* SrTa2O6 (P-31m), (10-11) surface, 10.4 Å film: PBEsol surface electron affinity 2.9 eV
* BaSr<sub>2</sub>Pt<sub>7</sub>B<sub>2</sub> (#166): r2SCAN elastic constant (C11) 226 GPa, elastic constant (C12) 89.3 GPa, elastic constant (C13) 84.0 GPa, elastic constant (C33) 236 GPa, elastic constant (C44) 44.4 GPa, elastic constant (C14) 6.1 GPa
* BeZnGe<sub>2</sub>As<sub>4</sub> (#82): r²SCAN with HSE06 band edges p type limit above valence band -0.32 eV, n type limit below conduction band 0.25 eV
* film of Ru(0001) on SnO<sub>2</sub>(110): r²SCAN+rVV10 with HSE06 band edges electron barrier 0.0518 eV
* Lu<sub>2</sub>NbVO<sub>8</sub> (#82): PBEsol mean electronic relative permittivity 5.207, long-wavelength refractive index (mean over directions) 2.282, birefringence (extraordinary less ordinary index) -0.097
* Th2Cu2Sn (P4/mbm): r²SCAN+rVV10, from the optical spectrum plasma energy of the free electrons 3.74 eV
* Ga<sub>0.8</sub>Si<sub>0.2</sub>O<sub>1.16</sub>N<sub>0.29</sub>/ML MoTe<sub>2</sub> gate stack: r²SCAN with hybrid band edges (remark: a learned potential made the glass; this method failed its lab check) electron barrier -0.237 eV, hole barrier 3.215 eV
* CdAuO<sub>2</sub> (#2): r2SCAN electron density of states mass 0.79 m_e, effective density of conduction states at 300 K 1.8e+19 per cm³, distance to the next conduction band 1.77 eV, hole mass 1.5 m_e, hole density of states mass 1.7 m_e, effective density of valence states at 300 K 5.6e+19 per cm³
* FeNiRh<sub>4</sub> (#47): r2SCAN net moment 0.1 μB/atom
* NaLi<sub>3</sub>SiO<sub>4</sub> (#88), Mg incorporated on the Li sublattice (Mg<sub>Li</sub>), 16f site at (0.03, 0.09, 0.56), most favorable growth conditions for the defect: r²SCAN with HSE06 band edges (remark: further charges may be stable) formation energy with Fermi level at valence band top (charge +1) -3.73 eV
* FePd<sub>5</sub>As (#123): r2SCAN shear modulus 66.9 GPa, Young's modulus 178 GPa, Poisson ratio 0.33, density 10.3 g/cm³, hydrostatic bulk modulus 172 GPa, universal anisotropy index 0.32
* CaCoRuC<sub>2</sub> (#119): r2SCAN absorption of a small sphere in water (400 to 700 nm) 15 μm²/μm³, absorption of a small sphere in water (700 to 1350 nm) 8.1 μm²/μm³
* MgWO<sub>4</sub> (magnesium tungstate) (#13): r2SCAN isochoric specific heat at 298 K 0.395 J/(g K)
* pyrite-type nickel diselenide (#205): PBE+D3 (remark: D3 may have made this false) volume 17 Å³/atom; vs experiment: volume = 17.65 Å³/atom (diffraction)
* La<sub>2</sub>Cu<sub>2</sub>AsO<sub>2</sub>Te (#99): r2SCAN colour CIELAB (L*) 56, colour CIELAB (a*) -3, colour CIELAB (b*) -9, colour CIELAB (C*) 9
* NaSr3RuO6 (R-3c): r²SCAN shifted to the HSE06 gap refractive index at 589 nm (across c) 2.22, refractive index at 589 nm (along c) 2.21
* pyrite-type SiN<sub>2</sub>, C incorporated on the N sublattice (C<sub>N</sub>): r²SCAN with HSE06 band edges unpaired electrons (charge +1) 2, unpaired electrons (charge 0) 1, unpaired electrons (charge -1) 0.00
* Sc<sub>4</sub>ZrRu<sub>5</sub> (#123): r2SCAN resistivity times mean free path along worst axis 9.29 ×10⁻¹⁶ Ω m²
* Y<sub>2</sub>ScN<sub>3</sub> (#71), (010) surface plane, Y<sub>2</sub>ScN<sub>3</sub>-terminated, with Y<sub>2</sub>ScN<sub>3</sub> beneath, from the bulk band edges: HSE06 surface ionization energy 3.8 eV
* CsRb<sub>2</sub>KV<sub>2</sub>O<sub>7</sub> (#12): r2SCAN mean Bader basin volume (Cs) 33.5 Å³, mean Bader basin volume (Rb) 26.5 Å³, mean Bader basin volume (K) 20.5 Å³, mean Bader basin volume (V) 7.7 Å³, mean Bader basin volume (O) 18.9 Å³
* rock-salt niobium carbide (#225), dilute Ca incorporated on the Nb sublattice (Ca<sub>Nb</sub>): r2SCAN heat of solution at saturation 1.30 eV, change of volume 4.9 Å³ per solute atom
* Sr<sub>3</sub>FeN<sub>3</sub> (#63): r2SCAN (remark: Some of its fitted couplings may be false, so none of these values can be relied on) Curie Weiss temperature 29 K
* Zr<sub>3</sub>AuZn<sub>2</sub> (#123): r2SCAN reflectance (450 nm) 47 %, reflectance (550 nm) 55 %, reflectance (633 nm) 59 %, reflectance (650 nm) 59 %
* LiAlH4 (Cmmm): r2SCAN volume 9 Å³/atom; vs experiment: LiAlH4 (P21/c): volume = 11.47 Å³/atom (diffraction)